DFT results

At the HSE level, hexagonal KAs4O6I (space group P6/mmm) shows a calculated E_g^dir of 4.19 eV.

According to HSE, gamma-MnS has a calculated E_g^dir of 3.99 eV.

At the GGA-PBE level, orthorhombic cesium oxide (Cs2O) (space group Pnnm) shows a calculated E_g^dir of 0.89 eV. When Cs2O (R-3m) is measured, the smallest direct gap is 2.2 eV (powder, 4.2 K, optical absorption).

At the r²SCAN level, monoclinic silver tin fluoride (AgSnF8) (space group C2) shows a calculated E_g^dir of 0.75 eV.

At the HSE level, CsBaAs (space group P4/nmm) shows a calculated E_g^dir of 1.52 eV.

At the r²SCAN+rVV10 level, orthorhombic potassium lithium indium phosphide (K2LiInP2) (space group Ibam) shows a calculated E_g^dir of 1.79 eV.

According to r²SCAN+rVV10, orthorhombic BrF3 (space group P2_12_12_1) has a calculated E_g^dir of 3.11 eV.

At the HSE level, rhombohedral rubidium potassium cadmium phosphide (Rb2K2CdP2) (space group R-3m) shows a calculated E_g^dir of 1.52 eV.